C5H6AgClN4O6 [P-1] by r²SCAN + spin-orbit coupling -> r2SCAN gap with the coupling 2.78 eV
Ba2ScSbO6 [Fm-3m] by DFT-HSE06 -> calculated least direct gap 5.40 eV, calculated band gap with spin-orbit coupling 5.35 eV, calculated least direct gap with spin-orbit coupling 5.40 eV [measured: band gap = 4.2 eV (powder, diffuse reflectance)]
Ca7GeN6 [Pbcn] by DFT-HSE06 -> electronic permittivity 5.21, refractive index 2.28, birefringence 0.024, reflectance below the gap 0.153, electronic polarisability 30.4 Å³ per formula unit
CsNaZn2Sb2 [P-3m1] by DFT-r2SCAN -> density 4.753 g/cm³, mean distance to the nearest neighbour 2.960 Å, lattice constant a 4.521 Å, lattice constant c 10.46 Å, mean distance from the Zn site to its 7 nearest neighbours 3.131 Å
Sr5CaO6 [C2/m], (010)-oriented surface, film thickness 16.1 Å by HSE12 -> surface ionization energy 4.06 eV
Sr5Ca3Si4 [Pm], electron carriers by r²SCAN + spin-orbit coupling (remark: The undoped crystal's own electrons and holes change the coefficient by 10 μV/K or more up to 10¹⁹ per cm³ at 900 K, and the second set's often at heavier doping and lower temperature too. Those values hang on the gap, and on giving electrons and holes the same relaxation time. r2SCAN usually makes a gap too narrow. HSE06 gives these bands a gap of 0.84 eV) -> highest power factor over relaxation time (300 K) 5.2 ×10¹⁰ W/(m K² s)
AuGaCl4 [I-4] by PET-MAD-S 1.6 (machine-learned potential) (remark: doubtful: it relaxed to a cell whose proportions differ from the given one's by over 8%) -> formation energy -0.91 eV/atom
MgMoF6 [R-3] by DFT-PBEsol -> lowest optical phonon at the zone centre (negative if imaginary) 13.25 cm⁻¹
Tl3Ac2UTe6 [C2/m] by r²SCAN+rVV10 -> electron density of states mass 1.6 m_e, effective density of conduction states at 300 K 5.1e+19 per cm³, distance to the next conduction band of its spin 0.02 eV, hole mass 29 m_e, hole density of states mass 11 m_e, effective density of valence states at 300 K 9.8e+20 per cm³
rhombohedral LaAlO3, complex of Hf at the Al position and a vacant La site (Hf(Al)–Va(La)) by PBE0 (remark: the host may rearrange around Hf_Al–v_La(0)) -> binding energy (positive if they attract) (Hf_Al(+1) + v_La(-1) → Hf_Al–v_La(0)) 0.69 eV
stannite-type Cu2ZnSnSe4, Zn on the Cu site (Zn(Cu)), growth conditions most conducive to defect formation by r²SCAN with HSE06 band edges -> formation energy with Fermi level at valence band top (charge +1) -0.06 eV, formation energy with Fermi level at valence band top (charge 0) 0.54 eV
C6H16MgO8 [P21/c] by r²SCAN+rVV10 -> electron mass (at 17° from the normal to the ab plane) 3.3 m_e, electron mass (along b) 4.7 m_e, electron mass (at 17° from a) 13 m_e
Ca2RhCuIn [Imm2] by DFT-r2SCAN -> permittivity at 633 nm (ε1) -3.7, permittivity at 633 nm (ε2) 15
MgMn6P4 [P-6m2] by DFT-r2SCAN -> bulk modulus 117 GPa
Sr3Cu2Ag4 [C2/m] by DFT-r2SCAN -> plasma frequency 4.90 eV, rms Fermi velocity 8.17 ×10⁵ m/s, resistivity times mean free path 17.3 ×10⁻¹⁶ Ω m², lowest plasma frequency 3.86 eV, highest plasma frequency 5.37 eV, resistivity times mean free path along best axis 14.8 ×10⁻¹⁶ Ω m²
C8H5ClP4 [P-1] by r²SCAN+D3(BJ) -> density 1.750 g/cm³, mean distance to the nearest neighbour 1.340 Å, lattice constant a 4.147 Å, lattice constant b 11.20 Å, lattice constant c 12.04 Å, mean distance from the P site to its 2 nearest neighbours 1.732 Å
BaCu2Au9 [I41/amd] by DFT-r2SCAN -> calculated band gap with spin-orbit coupling 0.00 eV
BaHgMnCl4 [P21/m] by r²SCAN+U+rVV10 -> electrons per atom (filled shells, Cl 3p) 5.7, band centre from the valence band top (filled shells, Cl 3p) -2.54 eV
Sc2BiSe [P63/mmc] by DFT-r2SCAN -> magnetic moment 0.00 μB/atom
Pd15PtZn4 [P4/mmm] by DFT-r2SCAN -> mean interband ε2 from 800 to 2500 nm 47
Ca2NiPoO6 [P21/c] by DFT-HSE06 -> sizes of the largest moments within atomic spheres (Ni) 1.70 μB
Nb2Mo4Zn3C3 [C2/c] by DFT-r2SCAN -> field gradient Vzz (Nb) 6.81 ×10²¹ V/m², field gradient's asymmetry (Nb) 0.17, quadrupole coupling size (Nb) 52.7 MHz, highest NQR line (Nb) 8.76 MHz
Er6Ni2Sn [Immm], (101)-oriented surface, spin polarisation off by DFT-r2SCAN -> surface energy 1.16 J/m2
CsKTeSe [P3m1], ε_[11-20] = +1.2%, uniaxial by WC -> hole mass (harmonic mean over directions) 1.824 m_e
NbCo2As3 [P-6m2] by r²SCAN+rVV10 -> formation energy -0.39 eV/atom
K2TaSbO6 [P23] by Boltzmann equation in r²SCAN -> share of the lattice thermal conductivity that is tunnelling between modes at 300 K by the Boltzmann equation in r2SCAN 36.53 %, ratio of the best direction's lattice thermal conductivity to the worst's at 300 K by the Boltzmann equation in r2SCAN 1.00, lattice thermal conductivity in r2SCAN at 300 K in the worst direction 1.40 W/(m K), mean width of the phonons, as a share of their frequency, at 300 K by the Boltzmann equation in r2SCAN 3.41 %, mean lattice thermal conductivity at 300 K by the Boltzmann equation in r2SCAN 1.38 W/(m K)
ScMgPdAl [F-43m] by DFT-r2SCAN -> mean interband ε2 from 800 to 2500 nm 15
Os(0001) on HfC(001) (rock salt structure) by r²SCAN+rVV10 -> work of separation 3.40 J/m², work of adhesion (at most twice the metal's surface energy) 3.40 J/m², contact angle 93.8 degrees, spacing 2.23 Å
AgAlSe2 [R-3m] by DFT-PBEsol -> lowest optical phonon at the zone centre (negative if imaginary) 50.36 cm⁻¹
MnCo2Ga3 [P4/mmm], (102) surface by DFT-r2SCAN -> work function 4.46 eV
SrCaNF [R3m] by DFT-r2SCAN -> electron effective mass 0.41 m_e
hexagonal close-packed Ni, (10-10) plane strained biaxially by -3%, remaining dimensions unchanged by MEAM (force field) -> energy relative to the unstrained cell 29.93 meV/atom, mean in-plane stress, positive in tension -15.81 GPa